| formula | space group | system | functional | remark | result | expt. |
|---|---|---|---|---|---|---|
| InMoTaC | P-3m1 | - | LDA | - | density of states within about 0.2 eV of the Fermi level 0.506 states/eV per atom | - |
| Y5AsSe4 | Immm | - | r²SCAN | - | elastic constant (C11) 137 GPa; elastic constant (C12) 25.1 GPa; elastic constant (C13) 87.9 GPa; elastic constant (C22) 205 GPa; elastic constant (C23) 24.2 GPa; elastic constant (C33) 136 GPa | - |
| rhombohedral AgBiSe2 | R-3m | V on Bi's site | r²SCAN with HSE06 band edges | - | zero phonon line (hole capture at charge -1) 0.40 eV; relaxation energy (hole capture at charge -1) 0.15 eV; mean phonon energy (hole capture at charge -1) 15 meV; lower bound on the Huang Rhys factor (hole capture at charge -1) 9.6; classical barrier to nonradiative capture (hole capture at charge -1) 0.10 eV; emission peak if radiative (hole capture at charge -1) 0.25 eV | - |
| AuPd2Ba | R-3m | - | r²SCAN | - | resistivity times mean free path along worst axis 62.8 ×10⁻¹⁶ Ω m² | - |
| ZnNiY2Si2 | Pmm2 | - | r²SCAN | - | electron-phonon coupling constant λ 0.372; electrons' mean free path at 300 K 5.913 nm | - |
| omega-phase Ti | - | uniaxial [0001] strain of -0.75% | MEAM (force field) | - | lowest optical phonon at the zone centre (negative if imaginary) 74.33 cm⁻¹ | - |
| V4NiCuO12 | C2 | for T = 300 K | r²SCAN+U | - | lattice thermal conductivity within one 100 nm grain (a) 1.9 W/(m K); lattice thermal conductivity within one 100 nm grain (b) 1.8 W/(m K); lattice thermal conductivity within one 100 nm grain (c) 2.5 W/(m K) | - |
| CaSnF6 | R-3 | O on F's site, in the growth that favours it most | r²SCAN with HSE06 band edges | - | formation energy with Fermi level in mid gap 2.18 eV | - |
| Ge | Im-3m | - | r²SCAN | - | volume 19 Å³/atom | Ge (Fd-3m): volume = 22.63 Å³/atom (diffraction) |
| Cu3AgIr | Cm | - | HSE | - | lowest optical phonon at the zone centre (negative if imaginary) 46.06 cm⁻¹ | - |
| NaZn(CO3)(OH) | Pc | for T = 300 K | r²SCAN | - | frequency below which heat is carried in 100 nm grains (50%) 66 cm-1; frequency below which heat is carried in 100 nm grains (90%) 204 cm-1 | - |
| ScHf4N5 | I4/m | dilute V solute | r²SCAN | it replaces Hf; with a chemical potential of -2.08 eV for the replaced atom | heat of solution from its element -0.92 eV | - |
| P63mc CdS(10-10) on Pmc21 AlInN2(110) [wurtzite (10-10)] | - | - | r²SCAN+rVV10 with HSE06 band edges | - | valence offset (film less substrate) 0.47 eV; conduction offset (film less substrate) 0.14 eV | - |
| TiAg2S3 | Cc | - | r²SCAN | - | formation energy -0.8 eV/atom | - |
| Al2ZnMg | Pnma | - | r²SCAN | - | mean Bader charge (Mg) 1.55 e; mean Bader charge (Zn) -2.20 e; mean Bader charge (Al) 0.33 e | - |
| Fm-3m NaF(100)/I-42m Cu2HgSiTe4(001) interface | - | - | r²SCAN+rVV10 with HSE06 band edges | - | valence offset (film less substrate) -4.55 eV; conduction offset (film less substrate) 3.59 eV | - |
| CaF2 | P4_2/mnm | - | r²SCAN | - | electron mass (in the ab plane) 0.61 m_e; electron mass (along c) 0.62 m_e | - |
| C13H19NO7 | P21 | - | r²SCAN+SOC | - | valence spin splitting 0.00 meV; conduction spin splitting 0.00 meV | - |
| NbGaSrO5 | C2/c | electrons in the conduction band | HSE06+SOC | - | Seebeck coefficient at 600 K (doping 1e+18 per cm³) -659 μV/K; Seebeck coefficient at 600 K (doping 1e+19 per cm³) -462 μV/K; Seebeck coefficient at 600 K (doping 1e+20 per cm³) -277 μV/K; Seebeck coefficient at 600 K (doping 1e+21 per cm³) -142 μV/K | - |
| AgAsO3 | R-3 | - | r²SCAN+SOC | The undoped crystal's own electrons and holes change the coefficient by 10 μV/K or more up to 10¹⁹ per cm³ at 900 K, and the second set's often at heavier doping and lower temperature too. Those values hang on the gap, and on giving electrons and holes the same relaxation time. r2SCAN usually makes a gap too narrow. HSE06 gives these bands a gap of 2.17 eV | undoped Seebeck coefficient (600 K) -580 μV/K; undoped Seebeck coefficient (900 K) -398 μV/K | - |
| LiBr3 | R-3m | - | r²SCAN+rVV10 shifted to the HSE06 gap | - | calculated onset above band gap 0.40 eV; onset of direct absorption at 10 per μm 3.18 eV; direct absorption at 589 nm 0.00 per μm; efficiency of an ideal solar cell 0.5 μm thick by direct absorption 9.7 % | - |
| ZnAg3 | I4/mmm | - | LDA | - | density of states within about 0.2 eV of the Fermi level 0.266 states/eV per atom; mean Fermi velocity 13.29 10⁵ m/s | - |
| UBC | Cmcm | - | r²SCAN | - | density 11.88 g/cm³; energy above competing phases -42 meV/atom; cohesive energy 6.95 eV/atom; states at Fermi level 0.73 per eV per atom | - |
| BeCeRbSe3 | P2_1/m | - | r²SCAN+rVV10 | - | other spins edge below the valence band top 1.54 eV; other spins edge above the conduction band bottom 0.19 eV | - |